r²SCAN+D3(BJ)-ATM run on CAsO₃ (space group R-3m, rhombohedral) (remark: without LO-TO splitting) finished: highest optical phonon frequency at Γ = 1527 1/cm
SevenNet-0 (machine-learned potential) run on NaInSnF6 (space group P312), +0.5% biaxial strain in the (0001) plane (remark: without LO-TO splitting) finished: highest optical phonon frequency at Γ = 511 1/cm
r²SCAN+rVV10 run on ZrVS3Se (space group P3m1) (remark: without LO-TO splitting) finished: highest optical phonon frequency at Γ = 370 1/cm
DFT (r2SCAN) run on Ba₂ScF₈ (space group C2/m, monoclinic) (remark: has imaginary modes; without LO-TO splitting) finished: highest optical phonon frequency at Γ = 508 1/cm
DFT (r2SCAN) run on CdHg₅S₂Te₄ (space group P3m1, trigonal) (remark: without LO-TO splitting) finished: highest optical phonon frequency at Γ = 258 1/cm
DFT (r2SCAN) run on Y4GeO8 (space group Pnma) (remark: without LO-TO splitting) finished: highest optical phonon frequency at Γ = 779 1/cm
PET-OMat-S (machine-learned potential) run on Mn₃CoPd₂ (space group P4/mmm, tetragonal) (remark: without LO-TO splitting) finished: highest optical phonon frequency at Γ = 267 1/cm
r²SCAN+rVV10 run on HfTeSe (space group C2/m, monoclinic) (remark: without LO-TO splitting) finished: highest optical phonon frequency at Γ = 206 1/cm
r²SCAN+rVV10 run on Ag2MnInSe4 (space group I-4) (remark: without LO-TO splitting) finished: highest optical phonon frequency at Γ = 238 1/cm
PET-OMat-S (machine-learned potential) run on AuGaSe₂ (space group P4₂/m, tetragonal) (remark: without LO-TO splitting) finished: highest optical phonon frequency at Γ = 270 1/cm
r²SCAN+U+rVV10 run on RbCoCl₃ (space group P6₃/mmc, hexagonal) (remark: without LO-TO splitting) finished: highest optical phonon frequency at Γ = 288 1/cm [measured: highest zone-centre phonon 272.6 cm⁻¹ (hexagonal perovskite, single crystal, 11 K, polarized Raman scattering)]
DFT-PBEsol run on AuPd (space group I4₁/amd, tetragonal), cell parameters taken from AuCu (remark: without LO-TO splitting) finished: highest optical phonon frequency at Γ = 234 1/cm